First-principles data

crystal  space group  system  experiment  method  remark  result
Lu2Ti4O11  C2/c, #15  Ti self-interstitial (Ti_{i})  -  HSE06  -  transition level above valence band (+4/+3) 3.32 eV; transition level below conduction band (+4/+3) 1.49 eV; transition level above valence band (+3/+2) 3.74 eV; transition level below conduction band (+3/+2) 1.07 eV; transition level above valence band (+2/0) 4.24 eV; transition level below conduction band (+2/0) 0.56 eV
Sr2SeS5  P1  -  -  r²SCAN  -  mean electron mass 0.53 m_e
KNb3O8  Cmcm, #63  N incorporated on the O sublattice (N_{O}), 4c lattice site at (0, 0.28, 0.25) in reduced coordinates  -  r²SCAN with HSE06 band edges  -  zero phonon line (electron capture at charge 0) 2.57 eV; relaxation energy (electron capture at charge 0) 0.89 eV; mean phonon energy (electron capture at charge 0) 67 meV; lower bound on the Huang Rhys factor (electron capture at charge 0) 13.4; classical barrier to nonradiative capture (electron capture at charge 0) 0.79 eV; emission peak if radiative (electron capture at charge 0) 1.68 eV
PrScO3  Pnma, #62  -  a = 5.78, b = 8.024, c = 5.607 Å (orthorhombic perovskite, Pnma setting, powder X-ray diffraction, on the paper's own axes)  rVV10  -  lattice constant a 5.866 Å; lattice constant b 8.113 Å; lattice constant c 5.665 Å
HfMnRh6  P4/mmm  -  -  r²SCAN  -  net moment 0.00 μB/atom
MgPSe3 on SnS2  -  -  -  r²SCAN+rVV10 with HSE06 band edges  this method failed a lab check: barrier for holes  hole barrier from the lower sheet into the upper -0.778 eV
YZn3  Pnma, #62  -  -  r²SCAN  -  electron phonon coupling lambda 0.42; three lowest branches share of lambda 15 %; superconducting temperature 0.33 K; superconducting temperature anisotropic 0.34 K; superconducting temperature by McMillan's formula 0.37 K; superconducting temperature by Allen and Dynes formula 0.38 K
RbPb2Br5  I4/mcm  on the r2SCAN+rVV10 structure  optical gap = 3.51 eV (tetragonal layered, powder, optical absorption spectroscopy)  G₀W₀@r²SCAN  -  calculated least direct gap 4.88 eV
3R-MoSeS  -  Nb incorporated on the Mo sublattice (Nb_{Mo})  -  DD-RSH-CAM  -  transition level above valence band (0/-1) 0.08 eV; transition level below conduction band (0/-1) 1.26 eV
Zr2CS2  P-3m1, #164  -  -  r²SCAN+rVV10  -  net moment 0.00 μB/atom
Li4Al3Ge3O12I  P-43n  neutral O vacancy, O-rich  -  r²SCAN  -  unrelaxed formation energy 5.46 eV; change of net moment 0.0 μB
Y5SnGe2  I4/mcm, #140  -  -  r²SCAN  -  states at Fermi level with spin-orbit coupling 0.65 per eV per atom
BN  F-43m  Be on B's site next to C on B's site  -  r²SCAN  -  metastable transition level above valence band (-1/-2) 4.95 eV
ordered Hg0.25Cd0.75Cl2  R-3m, #166  missing Cd atom (V_{Cd})  -  HSE06  -  transition level above valence band (+1/0) 0.29 eV; transition level below conduction band (+1/0) 3.49 eV; transition level above valence band (0/-2) 1.52 eV; transition level below conduction band (0/-2) 2.26 eV
YPd2Zn5  Immm, #71  -  -  r²SCAN  -  field gradient Vzz (Y) 9.45 ×10²¹ V/m²; field gradient's asymmetry (Y) 0.40; field gradient Vzz (Pd) -5.46 ×10²¹ V/m²; field gradient's asymmetry (Pd) 0.57; quadrupole coupling size (Pd) 87.1 MHz; highest NQR line (Pd) 24.7 MHz
C15 ScCo2  -  (100) surface, top layer a half layer of Sc, then 2 Co  -  r²SCAN  -  outer atoms move out from slab middle (Sc) -0.11 Å
Fe3Ni2  P4/mmm, #123  -  Fe0.6Ni0.4 (alloy, Fm-3m): saturation moment per atom = 1.8 μB (experimental value quoted from Swartzendruber et al.)  LDA  -  net moment 1.60 μB/atom
YScCuIn  F-43m, #216  -  -  r²SCAN  -  mean Bader basin volume (Y) 16.7 Å³; mean Bader basin volume (Sc) 13.3 Å³; mean Bader basin volume (Cu) 24.6 Å³; mean Bader basin volume (In) 33.5 Å³
SrCu3Cr4O12  Im-3  -  -  r²SCAN+U  -  shear modulus 122 GPa; Young's modulus 310 GPa; Poisson ratio 0.27; density 5.84 g/cm³; hydrostatic bulk modulus 222 GPa; universal anisotropy index 0.05
KCl5  Cm, #8  -  -  r²SCAN+rVV10  -  volume 29.2 Å³/atom
Pt5GaSn  P4/mmm, #123  119Sn Mössbauer spectrum  -  r²SCAN  -  isomer shift against CaSnO3 or SnO2 (Sn) 1.25 mm/s; quadrupole splitting (Sn) 0.09 mm/s; field gradient Vzz (Sn) -1.09 ×10²¹ V/m²; field gradient's asymmetry (Sn) 0.00
BaThN2  P63/mmc, #194  -  -  HSE06  -  calculated least direct gap 1.50 eV
SrGeSO6  P312, #149  -  -  r²SCAN  -  volume 11.7 Å³/atom
Rh2PdAuNi4Ge4  I4mm  +1.6% biaxial strain in the (001) plane  -  HSE06  -  calculated band gap 0.00 eV
Tl (0001) on an Al2O3 (01−12) (corundum type) substrate  -  -  -  r²SCAN+rVV10 with HSE06 band edges  -  electron barrier 3.70 eV
Zn2Ga3Al6  R-3m, #166  -  -  r²SCAN  -  elastic constant (C11) 108 GPa; elastic constant (C12) 64.7 GPa; elastic constant (C13) 66.8 GPa; elastic constant (C33) 111 GPa; elastic constant (C44) 18.7 GPa; elastic constant (C14) -1.7 GPa
Al3P2As  P-4m2, #115  P = 4 GPa  -  SCAN  -  calculated smallest direct gap 1.661 eV
ordered Ba0.75Sr0.25In  P4/mmm, #123  -  -  r²SCAN  -  shear modulus 17.6 GPa; Young's modulus 42.5 GPa; Poisson ratio 0.21; density 5.25 g/cm³; hydrostatic bulk modulus 24.1 GPa; universal anisotropy index 0.52
ScInS3  Cmc21  -  -  rVV10  -  volume 23.8 Å³/atom
amorphous Si0.87Sr0.13OxNy (N/(N+O) = 0.67)  -  -  -  r²SCAN+rVV10  a learned potential made the glass  density 3.10 g/cm³
KZn(CO3)F  P-6c2, #188  300 K  -  r²SCAN  -  frequency below which heat is carried in 100 nm grains (50%) 68 cm-1; frequency below which heat is carried in 100 nm grains (90%) 215 cm-1
BiCuP2Se6  P-31c, #163  -  -  r²SCAN+rVV10  -  electrons per atom (filled shells, Bi 6s) 2.0; band centre from the valence band top (filled shells, Bi 6s) -10.93 eV; electrons per atom (filled shells, Bi 6p) 2.3; electrons per atom (filled shells, Cu 3d) 9.8; band centre from the valence band top (filled shells, Cu 3d) -1.41 eV; electrons per atom (filled shells, P 3p) 3.1